Computed values

formula & symmetry & case & method & remark & result \\
\hline
TlCr2Se4 & P2/m, monoclinic & - & r2SCAN+rVV10 & - & unscreened plasma frequency 1.94 eV; root-mean-square Fermi velocity 3.39 ×10⁵ m/s; resistivity–mean free path product (ρλ) 45.8 ×10⁻¹⁶ Ω m²; lowest free-carrier plasma energy 1.28 eV; largest principal value of ωp 2.46 eV; ρ0λ along the best axis 28.5 ×10⁻¹⁶ Ω m² \\
PrAuGe & P63mc, hexagonal & - & r2SCAN & - & elastic shear modulus 44 GPa; tensile modulus 114 GPa \\
TaNbN2 & P-6m2 & - & a learned potential, at 300 K with vibrations, on a structure that the potential relaxed and DFT didn't & - & V(300 K) from an ML potential including phonons 10.69 A^3/atom \\
Ag5Sn & R32, rhombohedral & - & MACE-MPA-0 (machine-learned potential) & - & VRH shear modulus G 19.02 GPa; Hill Young's modulus EH 51.94 GPa; C11 91.39 GPa; C12 59.23 GPa; C13 45.00 GPa; C33 98.70 GPa \\
CuFe5(PO4)6 & R3, rhombohedral & - & r2SCAN+U & - & Cu magnetic moment -1.07 μ_B \\
Ca3MgNi2 & C2/m, monoclinic & - & r2SCAN+rVV10 & elastically unstable & crystal density 2.72 g/cm^3 \\
LiAlB14 & Imma, orthorhombic & hole carriers & HSE06 + SOC & - & S (300 K, doping 1e+18 cm⁻³) 485 μV/K; S (300 K, doping 1e+19 cm⁻³) 296 μV/K; S (300 K, doping 1e+20 cm⁻³) 159 μV/K; S (300 K, doping 1e+21 cm⁻³) 69 μV/K \\
Ca4NF5 & P2/m & - & an estimate of Ce³⁺'s light (PBEsol ΔSCF and a learned potential's force constants, scaled to measurement) & - & estimated photon energy of 5d → 4f emission from trivalent cerium 2.50 eV \\